Calculated properties

Cu₃Se₂O₆F₂ (#12)
functional: r2SCAN+rVV10
CV at 50 K: 69 J/(mol K)
CV at 100 K: 135 J/(mol K)
CV at 200 K: 212 J/(mol K)
CV at 298 K: 255 J/(mol K)
CV at 600 K: 302 J/(mol K)
CV at 1000 K: 316 J/(mol K)

CaBa₂B₆O₁₂ (#148)
functional: r²SCAN
CV at 50 K: 69 J/(mol K)
CV at 100 K: 151 J/(mol K)
CV at 200 K: 248 J/(mol K)
CV at 298 K: 315 J/(mol K)
CV at 600 K: 428 J/(mol K)
CV at 1000 K: 481 J/(mol K)

Ga₅InMg₈ (#82)
functional: r²SCAN
energy above the convex hull: 121 meV atom⁻¹
cohesive energy of the solid: 2.20 eV atom⁻¹
D(EF): 0.47 per eV per atom
unenhanced Sommerfeld coefficient γ: 15.5 mJ/(mol K²)
mass per unit volume: 3.75 g cm⁻³

GaRh₂La₄ (#9)
functional: r²SCAN
energy above the convex hull: 30 meV atom⁻¹
cohesive energy of the solid: 4.87 eV atom⁻¹
D(EF): 0.82 per eV per atom
unenhanced Sommerfeld coefficient γ: 13.44 mJ/(mol K²)
mass per unit volume: 7.24 g cm⁻³

Sc₄Y₃ (#71)
functional: r²SCAN
energy above the convex hull: 98 meV atom⁻¹
cohesive energy of the solid: 3.97 eV atom⁻¹
D(EF): 1.09 per eV per atom
unenhanced Sommerfeld coefficient γ: 17.92 mJ/(mol K²)
mass per unit volume: 3.70 g cm⁻³

Sn₂Au (#140)
functional: r²SCAN
energy above the convex hull: 139 meV atom⁻¹
cohesive energy of the solid: 3.27 eV atom⁻¹
D(EF): 0.35 per eV per atom
unenhanced Sommerfeld coefficient γ: 2.49 mJ/(mol K²)
mass per unit volume: 10.04 g cm⁻³
formation energy with SOC: 0.049 eV atom⁻¹
experimental value: Sn2Au (Pbca): density = 10.168 g/cm³ (296.9 K, specific gravity of alloy at this composition), formation enthalpy = -42.5 kJ/mol (by solution calorimetry)

ilmenite-type SnMgO₃ (#148)
functional: PET-OMAD-S (machine-learned potential)
average linear thermal expansion coefficient at 300 K: 7.778 ppm/°C
heat-capacity-weighted average of the mode Grüneisen parameters at 300 K: 1.223
Cp at 300 K: 95.85 J/(mol K)
entropy (298.15 K): 84.65 J/(mol K)

W4Ru (I4/m)
functional: PBEsol+DMFT
γ: 11.065 mJ/(mol K²)